Calculated properties

## Sc2GaAlN4 (space group P4/mmm, No. 123)
BEEF-vdW results
remark: without LO-TO splitting
highest-frequency Γ mode without LO–TO splitting: 713 cm⁻¹

## Ba2HfO4 (space group I4/mmm, No. 139)
DFT (PBEsol) results
remark: without LO-TO splitting
highest-frequency Γ mode without LO–TO splitting: 541 cm⁻¹

## SrZnPF (space group P4/nmm)
DFT (r2SCAN) results
remark: without LO-TO splitting
highest-frequency Γ mode without LO–TO splitting: 338 cm⁻¹

## BaMg4Ge2Si (space group P4/mmm, No. 123)
DFT (PBEsol) results
remark: without LO-TO splitting
highest-frequency Γ mode without LO–TO splitting: 287 cm⁻¹

## SnGeSi4 (space group I-4m2, No. 119), +1.2% shear strain between [110] and [001]
DFT (PBEsol) results
remark: without LO-TO splitting
highest-frequency Γ mode without LO–TO splitting: 462 cm⁻¹

## InGa4N5 (space group Imm2, No. 44)
PET-OMAD-S (machine-learned potential) results
remark: without LO-TO splitting
highest-frequency Γ mode without LO–TO splitting: 663 cm⁻¹

## CaHfN2 (space group I41/amd)
PET-MAD-S 1.6 (machine-learned potential) results
remark: without LO-TO splitting
highest-frequency Γ mode without LO–TO splitting: 561 cm⁻¹

## MgCdSSe (space group P3m1, No. 156), at 2 GPa
DFT (PBEsol) results
remark: without LO-TO splitting
highest-frequency Γ mode without LO–TO splitting: 334 cm⁻¹

## Zr2In (space group I4/mmm)
BLYP results
remark: without LO-TO splitting
highest-frequency Γ mode without LO–TO splitting: 147 cm⁻¹

## Mg(HSeO3)2·4H2O (space group C2/c, No. 15)
r2SCAN+rVV10 results
remark: without LO-TO splitting
highest-frequency Γ mode without LO–TO splitting: 3525 cm⁻¹

## beta-zirconium monosilicide (space group Cmcm, No. 63), +1.2% uniaxial strain along [010]
PET-OMat-S (machine-learned potential) results
remark: without LO-TO splitting
highest-frequency Γ mode without LO–TO splitting: 383 cm⁻¹

## lucabindiite (KAs4O6Cl)
DFT (PBEsol) results
remark: without LO-TO splitting
highest-frequency Γ mode without LO–TO splitting: 795 cm⁻¹

## Ga3SnCN3 (space group Pm, No. 6)
r2SCAN+D3(BJ)-ATM results
remark: without LO-TO splitting
highest-frequency Γ mode without LO–TO splitting: 751 cm⁻¹

## Cd2Hg2SSe3 (space group P3m1, No. 156)
DFT (r2SCAN) results
remark: without LO-TO splitting
highest-frequency Γ mode without LO–TO splitting: 264 cm⁻¹

## GaIn3N3As (space group P3m1, No. 156)
PET-OMAD-S (machine-learned potential) results
remark: without LO-TO splitting
highest-frequency Γ mode without LO–TO splitting: 577 cm⁻¹

## Ta3Cd (space group Cmmm, No. 65)
DFT (r2SCAN) results
remark: without LO-TO splitting
highest-frequency Γ mode without LO–TO splitting: 164 cm⁻¹

## H3O2 (space group C2/c)
r2SCAN+rVV10 results
remark: without LO-TO splitting
highest-frequency Γ mode without LO–TO splitting: 3431 cm⁻¹

## VCr2SiC4 (space group P3m1)
MACE-MPA-0 (machine-learned potential) results
remark: without LO-TO splitting
highest-frequency Γ mode without LO–TO splitting: 633 cm⁻¹

## YSbO4 (space group C2/c, No. 15)
DFT (r2SCAN) results
remark: without LO-TO splitting
highest-frequency Γ mode without LO–TO splitting: 744 cm⁻¹

## NaInSnO4 (space group I-4, No. 82)
DFT (PBEsol) results
remark: without LO-TO splitting
highest-frequency Γ mode without LO–TO splitting: 704 cm⁻¹

## Bi2Si2O7 (space group C2/m, No. 12), at 6 GPa
DFT (r2SCAN) results
remark: without LO-TO splitting
highest-frequency Γ mode without LO–TO splitting: 1035 cm⁻¹

## ZnTaO3 (space group P-1, No. 2)
DFT (r2SCAN) results
remark: without LO-TO splitting
highest-frequency Γ mode without LO–TO splitting: 835 cm⁻¹

## Al2InGa (space group P4/mmm, No. 123)
hybrid DFT (HSE06) results
remark: without LO-TO splitting
highest-frequency Γ mode without LO–TO splitting: 211 cm⁻¹

## Nb2TaAl (space group P4/mmm)
DFT (PBEsol) results
remark: without LO-TO splitting
highest-frequency Γ mode without LO–TO splitting: 309 cm⁻¹

## Y2O3 (yttrium oxide) (space group P63/mmc, No. 194)
MACE-MPA-0 (machine-learned potential) results
remark: without LO-TO splitting
highest-frequency Γ mode without LO–TO splitting: 559 cm⁻¹
measured: Y2O3 (Ia-3): highest zone-centre phonon = 592 cm⁻¹ (powder, Raman)